At the r²SCAN level, L21 CuAuZn₂ shows an imaginary part of the interband dielectric function at 0.5 eV of 58, an imaginary part of the interband dielectric function at 0.75 eV of 12, an imaginary part of the interband dielectric function at 1 eV of 4.7, an imaginary part of the interband dielectric function at 1.25 eV of 2.4, an imaginary part of the interband dielectric function at 1.5 eV of 1.4 and an imaginary part of the interband dielectric function at 2 eV of 0.75.

At the r²SCAN+rVV10 level, Fd-3m MgAl2O4(110) on Im-3m W(110) (remark: this method missed its lab check) shows an electronic contribution to the film's out-of-plane dielectric constant of 2.94.

At the r²SCAN+rVV10 with HSE06 band edges level, a BaTiO₃(112̄0) (R3m)/Na₂Se(110) (Fm3̄m) heterostructure shows a valence band offset ΔEv (positive if lower in Na₂Se) of -1.35 eV and a conduction band offset ΔEc (positive if lower in Na₂Se) of -0.63 eV.

According to r²SCAN+U, CuCoO₂ delafossite has a specific isochoric heat capacity cv at T = 298 K of 0.455 J g⁻¹ K⁻¹.

At the r²SCAN+rVV10 level, BaZr(BO₃)₂ [R3̄c, no. 167] shows a ρ of 4.43 g/cm^3, a ΔE vs. competing phases of -10 meV atom⁻¹ and an energy of cohesion of 7.01 eV per atom.

At the GGA-PBEsol level, Ga₆P₃As₂Sb [P4̄m2, no. 115] (remark: without LO-TO splitting) shows a maximum zone-center phonon frequency (no LO-TO splitting) of 356 cm⁻¹.

According to r²SCAN+rVV10, TaSe₂ [R3̄m, no. 166] has an average atomic basin volume of tantalum from Bader analysis of 13.4 Å^3 and an average atomic basin volume of selenium from Bader analysis of 27.1 Å^3.

At the r²SCAN level, iridium-193 Mössbauer spectra of Mg₈IrCu₂ [C2/m, no. 12] shows an Ir IS vs. Ir metal of 0.64 mm/s.

According to r²SCAN, Mn₃GaN [Pm3̄m, no. 221] (remark: metallic, and in good metals electrons carry most of the heat) has a Pugh ratio (K/G) of 1.60, a compressional wave velocity of 5.49 km s⁻¹, a shear wave velocity of 3.21 km s⁻¹, a Debye-averaged speed of sound of 3.55 km s⁻¹, a Debye temperature (ΘD) of 453 K and a minimum lattice thermal conductivity of 1.2 W m⁻¹ K⁻¹.

At the HSE level, the (111̄) surface plane of AgAlSeS [Cc, no. 9] (Ag termination above S, from the bulk band edges) shows a surface IP of 6.37 eV.

According to r²SCAN, La₆SbO₁₂ [R3̄, no. 148] has a saturation magnetic polarisation Js of 0.038 T and a degree of spin polarisation at the Fermi energy of -95 %.

At the diffusion Monte Carlo on cohesion (with LDA's fixed nodes) level, NaCaP [F-43m] shows a diffusion Monte Carlo cohesive energy of 3.04 eV per atom.

At the r²SCAN level, La₂Ga₃Al₂ [Cmcm, no. 63] shows a spectral extent of optical hyperbolicity of 0.00 eV and a mean ε2 over 800–2500 nm (interband only, no Drude term) of 40.

According to r²SCAN+rVV10, Li₂IrCl₆ [R3̄, no. 148] has a Pugh ratio (K/G) of 1.72, a compressional wave velocity of 3.06 km s⁻¹, a shear wave velocity of 1.75 km s⁻¹, a Debye-averaged speed of sound of 1.95 km s⁻¹, a Debye temperature (ΘD) of 212 K and a minimum lattice thermal conductivity of 0.49 W m⁻¹ K⁻¹.

At the Stillinger-Weber (force field) level, Cd₅HgZn₂S₈ [P3m1, no. 156] shows a frequency of the lowest Γ-point optical mode (negative values denote imaginary frequencies) of 29.31 cm⁻¹.

At the r²SCAN level, Cs₂MgI₂Br₂ [I4/mmm, no. 139] shows a relative permittivity εr (electronic contribution, averaged over directions) of 3.059, a directionally averaged long-wavelength refractive index of 1.749 and a ne − no of 0.003.

According to HSE, Nd2USe5 [Pnma] (remark: 4f levels left out) has a computed Eg (direct) of 1.43 eV.

At the r²SCAN level, Ca4Co3C5 [P-1] shows a G-modulus of 34.9 GPa, a Young's modulus of 91.7 GPa, a Poisson coefficient of 0.31, a ρ of 3.48 g/cm^3, a modulus of hydrostatic compression of 80.3 GPa and a Ranganathan–Ostoja-Starzewski anisotropy index of 3.3.

According to r²SCAN, Sc₄TiZn₅ [P4/mmm, no. 123] has a C11 of 120 GPa, a C12 of 72.6 GPa, a C13 of 69.2 GPa, a C33 of 125 GPa, a C44 of 78.8 GPa and a C66 of 83.0 GPa.

According to r²SCAN, MgAg5 [R32] has a G-modulus of 28.5 GPa, a Young's modulus of 77.5 GPa, a Poisson coefficient of 0.36, a ρ of 8.96 g/cm^3, a modulus of hydrostatic compression of 92.8 GPa and a Ranganathan–Ostoja-Starzewski anisotropy index of 0.48.

According to r²SCAN, Sc2AgAu4Al [R-3m] has a reflectivity (450 nm) of 38 %, a reflectivity (550 nm) of 53 %, a reflectivity (633 nm) of 71 % and a reflectivity (650 nm) of 74 %.

According to r²SCAN, SrPbSiO₄ [P2₁2₁2₁, no. 19] has a Kurtz–Perry effective second-harmonic generation coefficient dKP of 1.50 pm/V, a largest second-harmonic generation d coefficient for all-parallel polarisations of 2.05 pm/V and a nonlinear optical Miller delta δM of 0.064 pm/V.

Measurements on unstrained Ti3Cu4 (I4/mmm) find an ordered moment of 0.17 μB (single crystal, for Ti, 5 K, single-crystal neutron diffraction). At the r²SCAN level, Ti₃Cu₄ [I4/mmm, no. 139] (ε_biax = +2% in the (001) plane, all other strains zero) shows an electronic density of states near the Fermi level (within about 0.2 eV) of 0.406 states/eV per atom, a spin polarization ratio near the Fermi energy of -6.57 %, a maximum atom-resolved spin moment of 0.392 μB, an E_strained − E_unstrained of 10.65 meV atom⁻¹ and a mean in-plane normal stress in the tension-positive convention of 5.985 GPa.

According to r²SCAN with spin–orbit coupling, conduction-band electrons in BaMg₂Se₃ [Immm, no. 71] has a Seebeck coefficient at 900 K and a carrier concentration of 1e+18 cm⁻³ of -534 μV/K, a Seebeck coefficient at 900 K and a carrier concentration of 1e+19 cm⁻³ of -337 μV/K and a Seebeck coefficient at 900 K and a carrier concentration of 1e+20 cm⁻³ of -157 μV/K.

According to r²SCAN, Li₃IrF₇ [Cm, no. 8] has an energy above the convex hull of 67 meV atom⁻¹, an energy of cohesion of 4.11 eV per atom, a ρ of 4.26 g/cm^3, a heat of formation with spin-orbit effects included of -2.496 eV per atom and a binding energy per atom relative to free atoms (SOC included) of 4.07 eV per atom.

In the lab, unstrained Rb2CoF6 (Fm-3m) shows a volume of 16.82 Å³/atom (diffraction). According to r²SCAN+rVV10, Rb₂CoF₆ [Fm3̄m, no. 225] ([001] axis strained uniaxially by -1.2%) has a mean atomic volume of 16.2 Å3/atom.

At the r²SCAN+rVV10 with HSE06 band edges level, Nb_Zr in Hf₃ZrS₈ [R3̄m, no. 166] (remark: further charges may be stable) shows a ZPL energy for hole capture by the 0 charge state of 1.09 eV, a relaxation energy for hole capture in charge state 0 of 0.29 eV, an average phonon energy ⟨ħω⟩ for hole trapping at a defect of charge 0 of 32 meV, a Huang–Rhys factor S (lower bound, hole capture, q = 0) of 8.9, a ΔEb (classical, nonradiative hole capture, q = 0) of 0.56 eV and a PL peak position for radiative hole capture by the 0 charge state of 0.80 eV.

According to r²SCAN+rVV10, F-43m ZnSe(100) on I4mm BaSrTi2O6(110) [perovskite (100)], fit 2 has an interfacial work of separation of 1.12 J/m^2, a d_min (film–substrate) of 1.93 angstrom and an interface dipole potential step ΔV of 0.220 eV.

At the AM05 level, TiCu3 [Fm-3m] shows a mean atomic volume of 12.4 Å3/atom.

According to r²SCAN with spin–orbit coupling, C3H10HgI3N [P21/c] has an energy separation of the spin-split valence bands of 0.00 meV, a VB spin-splitting coefficient α of 0.00 eV Å, a CB spin splitting of 0.00 meV and a conduction-band spin-splitting coefficient α of 0.00 eV Å.

According to r²SCAN, Rb3OsO5 [Cmcm] has a NN Os–O separation of 1.78 angstrom and a NN Rb–O separation of 2.76 angstrom.

According to r²SCAN+SOC, TaZn₃ [P6̄m2, no. 187] has a mean atomic volume of 15.5 Å3/atom.